crystal	space group	system	expt.	functional	remark	result
chalcopyrite N2NaP	I-42d, #122	-	volume 10.78 Å³/atom (diffraction)	r²SCAN	-	volume 10.7 Å^3/atom
monoclinic AgC3Sc6	P2_1/m, #11	-	-	r²SCAN	-	elastic stiffness C44 32.6 GPa; elastic stiffness C55 46.2 GPa; elastic stiffness C66 36.1 GPa; elastic stiffness C15 -3.9 GPa; elastic stiffness C25 11.5 GPa; elastic stiffness C35 -15.2 GPa
trigonal CoH6LiNa2	P-3m1, #164	-	-	LDA	-	elastic modulus C33 78.89 GPa; elastic modulus C44 8.21 GPa; Poisson's ratio (Hill) 0.206; longitudinal wave velocity of the polycrystalline aggregate 4.913 km/s; polycrystalline transverse sound velocity 2.989 km/s; Debye temperature from elastic constants 459.9 K
orthorhombic Cu3Pt5	Cmmm, #65	-	-	LDA	doubtful: it includes the strain energy of another functional's geometry	ΔH_f -0.09 eV atom⁻¹
orthorhombic NiRh2Si2Y	Imma, #74	-	-	r²SCAN	-	EFG tensor eigenvalue V_zz for Rh 1.01 ×10²¹ V/m²; asymmetry parameter of the electric field gradient at Rh 0.37; EFG tensor eigenvalue V_zz for Si -3.68 ×10²¹ V/m²; asymmetry parameter of the electric field gradient at Si 0.75
verbeekite (PdSe2)	-	conduction electrons	-	r²SCAN+SOC	The undoped crystal's own electrons and holes change the coefficient by 10 μV/K or more up to 10¹⁹ per cm³ at 300 K, up to 10²⁰ at 600 K and up to 10²⁰ at 900 K, and the second set's often at heavier doping and lower temperature too. Those values hang on the gap, and on giving electrons and holes the same relaxation time. r2SCAN usually makes a gap too narrow. HSE06 gives these bands a gap of 0.71 eV	thermoelectric power at 600 K and a carrier density of 1e+18 cm⁻³ -95 μV/K; thermoelectric power at 600 K and a carrier density of 1e+19 cm⁻³ -119 μV/K; thermoelectric power at 600 K and a carrier density of 1e+20 cm⁻³ -176 μV/K; thermoelectric power at 600 K and a carrier density of 1e+21 cm⁻³ -68 μV/K
tetragonal Ga2InTi5	I4/mcm, #140	-	-	r²SCAN	-	EFG tensor eigenvalue V_zz for In 0.51 ×10²¹ V/m²; asymmetry parameter of the electric field gradient at In 0.00; modulus of the indium nuclear quadrupole coupling e²Qq/h 9.61 MHz; position of the highest-frequency peak in the indium NQR spectrum 1.60 MHz; EFG tensor eigenvalue V_zz for Ga -4.17 ×10²¹ V/m²; asymmetry parameter of the electric field gradient at Ga 0.06
rhombohedral CdO3S	R-3, #148	-	-	r²SCAN shifted to the HSE06 gap	-	n(0) 1.79; high-frequency dielectric constant 3.21; refractive index at a wavelength of 589 nm 1.82; optical birefringence (λ → ∞) 0.002; refractive-index anisotropy at 589 nm 0.002; Abbe no. 39
CuGaRhO4	P4122	-	-	r²SCAN+U	-	magnetic polarization J 0.16 T
Sc2RuGe	P4/mmm	-	-	r²SCAN	-	unscreened plasma frequency 4.73 eV; r.m.s. Fermi speed 7.02 ×10⁵ m/s; bulk resistivity × electron mean free path 16.0 ×10⁻¹⁶ Ω m²; plasma frequency along the direction where it is lowest 3.93 eV; largest principal plasma frequency 6.03 eV; ρ × λ (best axis) 10.2 ×10⁻¹⁶ Ω m²
tetragonal Nb2Pt9Sc	P4/mmm, #123	-	-	r²SCAN	-	interband ε_2 at 0.5 eV 36; interband ε_2 at 0.75 eV 22; interband ε_2 at 1 eV 36; interband ε_2 at 1.25 eV 35; interband ε_2 at 1.5 eV 29; interband ε_2 at 2 eV 36
rhombohedral S8Sr3V2	R-3m, #166	-	-	r²SCAN	-	V–S nearest-neighbor distance 2.12 Å; Sr–S nearest-neighbor distance 2.89 Å
monoclinic Li3O4Sb	P2/c, #13	Li self-interstitial, Δμ at the growth limit of lowest defect ΔH_f	-	r²SCAN with HSE06 band edges	-	E_f(q = +1, E_F = E_VBM) -2.51 eV
monoclinic GeO4W	C2/m, #12	-	-	r²SCAN	-	net magnetic moment μ 0.00 μB per atom
SrY2F8	P4/mmm	S substituting for F, 1 in 24	-	HSE06	-	a-axis lattice constant 5.405 Å; unit-cell edge length c 6.018 Å; avg. dopant–NN distance (8 neighbors) 2.914 Å; ΔV_atom/V_atom 2.722 %
tetragonal CuPt8	I4/mmm, #139	-	-	PBEsol	without LO-TO splitting	top zone-centre optical mode 191 cm^-1